According to r²SCAN+U+rVV10, NaTl3MnCl6 (R-3c) has a largest spin moment within a sphere of 4.49 μB, a mean spin splitting in the top 1 eV of filled states of 0.017 eV, a mean spin splitting in the bottom 1 eV of empty states of 0.019 eV and a best other order less best altermagnet of -0.1 meV per magnetic atom.
According to rVV10, ordered ZrNbSn0.5Ge0.5 (Cmcm) (remark: doubtful: it includes the strain energy of another functional's geometry) has an energy of mixing from ZrNbSn and ZrNbGe in the I4/mmm structure of 31.38 meV/atom.
At the r²SCAN with HSE06 band edges level, an I dopant on a Te site (I_Te) in Nb3Sb2Te5 (I-43m) (site 12d at 0.25 0.5 0, in the growth that favours it most) shows a formation energy with Fermi level at valence band top (charge +1) of 0.78 eV and a formation energy with Fermi level at valence band top (charge 0) of 2.02 eV.
At the PET-OMAD-S (machine-learned potential) level, ZnInSn (P4/nmm) (remark: doubtful: the cell is unstable against strain in DFT) shows an elastic constant C11 of 48.93 GPa, an elastic constant C12 of 50.07 GPa, an elastic constant C13 of 43.52 GPa, an elastic constant C33 of 69.74 GPa and an elastic constant C44 of 4.97 GPa.
At the r²SCAN+rVV10 level, Ba5Bi2 (C2/c) shows an elastic constant (C44) of 14.0 GPa, an elastic constant (C55) of 15.2 GPa, an elastic constant (C66) of 5.4 GPa, an elastic constant (C15) of 0.5 GPa, an elastic constant (C25) of -1.5 GPa and an elastic constant (C35) of 1.3 GPa.
At the r²SCAN+rVV10 level, ZnScInSe3 (P21/m) shows an electrons per atom (filled shells, Se 4p) of 4.8 and a band centre from the valence band top (filled shells, Se 4p) of -2.89 eV.
According to r²SCAN+rVV10, C9H12BIO5 (P-1) has a mean electron effective mass of 17.00 electron masses.
According to r²SCAN+rVV10, GeBi2Te4 (R-3m) (+2% biaxial strain in the (10-10) plane) has a volume of 33.5 Å³ per atom. As measured, unstrained GeBi2Te4 (R-3m) has a volume of 29.61 Å³/atom (diffraction).
At the r²SCAN level, La2Zn2O5 (Pnma) shows a nearest neighbours (Zn–O) of 1.93 Å and a nearest neighbours (La–O) of 2.38 Å.
At the HSE level, In6GaAs6Sb (R3m) shows a calculated band gap of 0.00 eV.
At the r²SCAN level, the (100) surface of ScHf6N8 (Fm-3m) (ending in Hf4N4 over ScHf2N4) shows a work function of 2.14 eV.
According to r²SCAN, Ba3Pd2ThO9 (P-3m1) has an energy above hull of 66 meV/atom, a cohesive energy of 5.33 eV/atom, a density of 7.53 g/cm³ and a formation energy with spin-orbit coupling of -2.278 eV/atom.